DFT results

Y3AlO6 (space group Cmc21, orthorhombic)
functional: DFT (r2SCAN)
volume: 13 Å³ per atom

GdCu2Si2 (space group I4/mmm, tetragonal)
functional: PBEsol+SOC
density of states within about 0.2 eV of the Fermi level: 0.268 states/eV per atom
largest spin moment on one atom: 6.748 μB
largest orbital moment on one atom, in size: 0.042 μB
lab value: ordered moment = 7.2 μB (for Gd, give or take 0.4, at 2 K)

ScSe (space group P63/mmc), (10-11) surface
functional: DFT (r2SCAN)
surface energy: 1.0 J/m²

Hf5Co4Ru (space group P4/mmm)
functional: DFT (r2SCAN)
net magnetic moment: 0.4 μB per atom